BaMnF4 (space group Cmc21) by PBE+D3 -> lattice parameter a 4.250 Å, unit cell dimension b 15.222 Å, c-axis length 5.991 Å [experiment: a = 4.22, b = 15.1, c = 6 Å (255 K, diffraction, on the paper's own axes)]
monoclinic Nb$_{5}$TiC$_{4}$ (space group C2/m, monoclinic) by r²SCAN -> E$_{f}$ -0.66 eV/atom
orthorhombic Al$_{2}$Zn$_{5}$Ag (space group Pbam, orthorhombic) by r²SCAN -> Im ε$_{inter}$ at ħω = 0.5 eV 116, Im ε$_{inter}$ at ħω = 0.75 eV 56, Im ε$_{inter}$ at ħω = 1 eV 38, Im ε$_{inter}$ at ħω = 1.25 eV 24, Im ε$_{inter}$ at ħω = 1.5 eV 15, Im ε$_{inter}$ at ħω = 2 eV 7.1
cubic RhCoZrHf (space group F-43m, cubic) by r²SCAN -> Im ε$_{inter}$ at ħω = 0.5 eV 79, Im ε$_{inter}$ at ħω = 0.75 eV 43, Im ε$_{inter}$ at ħω = 1 eV 30, Im ε$_{inter}$ at ħω = 1.25 eV 19, Im ε$_{inter}$ at ħω = 1.5 eV 14, Im ε$_{inter}$ at ħω = 2 eV 18
L10 InMg by r²SCAN (remark: metallic, and in good metals electrons carry most of the heat) -> electronic thermal conductivity from the Wiedemann–Franz law at 300 K 140 W m⁻¹ K⁻¹, Pugh's ratio B/G 2.46, longitudinal elastic wave velocity (v$_{l}$) 3.78 km s⁻¹, transverse sound velocity 1.94 km s⁻¹, average elastic wave velocity v$_{m}$ 2.18 km s⁻¹, Debye temp. 229 K, minimum lattice thermal conductivity 0.53 W m⁻¹ K⁻¹
rhombohedral ZnCN$_{2}$ (zinc carbodiimide) (space group R-3m, rhombohedral) by DSH -> calculated band gap 4.23 eV [experiment: ZnCN2 (I-42d): band gap = 4.32 eV (indirect gap)]
tetragonal AlGaIr$_{2}$Fe$_{2}$Zr$_{2}$ (space group P-4m2, tetragonal) by r²SCAN -> Fe spin moment magnitude (with SOC) 2.56 Bohr magnetons
B2 PdSc, (110) face, terminated by PdSc over PdSc by r²SCAN -> direction-averaged surface stress (tensile positive) 1.6 N/m
Ba2LaInSe4 (space group P2/m), (001) surface, ending in half a plane of BaIn over 2 Se by r2SCAN+rVV10 -> direction-averaged surface stress (tensile positive) 0.0 N/m
cubic ordered Hf$_{0.25}$Zr$_{0.75}$P (space group Pm-3m, cubic) by r²SCAN -> plasma frequency 6.56 eV, rms electron group velocity at E$_{F}$ 8.19 ×10⁵ m/s, product of resistivity and mean free path 9.71 ×10⁻¹⁶ Ω m²
Cs2KTlCl4 (space group P2/m) by r2SCAN+rVV10 -> electron effective mass m$_{e}$* along the b direction 0.50 mₑ, effective mass m$_{n}$* for electrons 8° away from [101] 0.64 mₑ, effective mass m$_{n}$* for electrons 8° away from [10−1] 1.4 mₑ
orthorhombic TaTiBaRbO$_{6}$ (space group Cmc2$_{1}$, orthorhombic) by TASK -> excess of the minimum direct energy gap over E$_{g}$ (DFT, TASK functional) 0.00 eV
VFe11Si4 (space group R-3m) by r²SCAN -> DOS at E$_{F}$ 0.57 per eV per atom
tetragonal InHg$_{2}$NaS$_{4}$ (space group I-42m, tetragonal) by r2SCAN+rVV10 -> average partial charge on sodium by Bader partitioning 0.85 e, average partial charge on mercury by Bader partitioning 0.59 e, average partial charge on indium by Bader partitioning 1.35 e, average partial charge on sulfur by Bader partitioning -0.85 e
rhombohedral SbAt$_{3}$ (space group R-3, rhombohedral), atomically thin sheet, 1 layer by HSE06+D3(BJ) (remark: doubtful: it includes the strain energy of another functional's geometry) -> E$_{f}$ -0.36 eV/atom
hexagonal Mn$_{3}$Ir$_{3}$CrV (space group P-6m2, hexagonal), -2% uniaxial strain along [11-20] by GGA-PBEsol -> lattice parameter a 5.246 Å, c-axis length 4.134 Å, calculated density 14.42 g/cm³, ⟨d$_{NN}$⟩ 2.520 Å, distance from chromium to the closest atom in its first coordination shell 2.516 Å, longest Cr bond length in the first coordination shell 2.624 Å
rhombohedral RuV$_{3}$Zr$_{2}$ (space group R-3m, rhombohedral) by r²SCAN -> unscreened Drude ħω_p 3.39 eV, minimum principal-axis bare plasma energy ħω_p,min 3.12 eV, energy of the lowest plasmon mode 9.90 eV, −ε′/ε″ (633 nm) 0.26, solar absorptance α$_{s}$ (opaque) 36 %, daylight transmission at 10 nm thickness 15 %
orthorhombic Al$_{2}$PdLa (space group Cmcm, orthorhombic), (001) face, terminated by Al over LaPd by r²SCAN -> direction-averaged surface stress (tensile positive) 1.4 N/m
rhombohedral CuSiBiS (space group R3m, rhombohedral) by GGA-PBEsol -> median energy of optical transitions 2.855 eV
SrCaSiS4 (space group P21/m) by r²SCAN -> average partial charge on strontium by Bader partitioning 1.59 e, average partial charge on calcium by Bader partitioning 1.55 e, average partial charge on silicon by Bader partitioning 2.72 e, average partial charge on sulfur by Bader partitioning -1.47 e
monoclinic CaRuP$_{2}$O$_{8}$ (space group C2/m, monoclinic) by HSE -> calculated minimum direct energy gap 2.49 eV
monoclinic TaTi$_{2}$Hf$_{3}$N$_{6}$ (space group C2/m, monoclinic), (010) face, 14.0 Å film by r²SCAN -> N(E) within ~0.2 eV of E$_{F}$ 0.416 states/eV per atom
monoclinic Cs$_{2}$GeTeS$_{2}$ (space group C2/m, monoclinic) by HSE -> calculated band gap 1.69 eV
Pm-3m MgPd(110) on Pnma LaGaO3(001) by r2SCAN+rVV10 with HSE06 band edges (remark: this method failed a lab check: a barrier's change between two metals on one substrate) -> n-type SBH 2.11 eV, p-type SBH 3.39 eV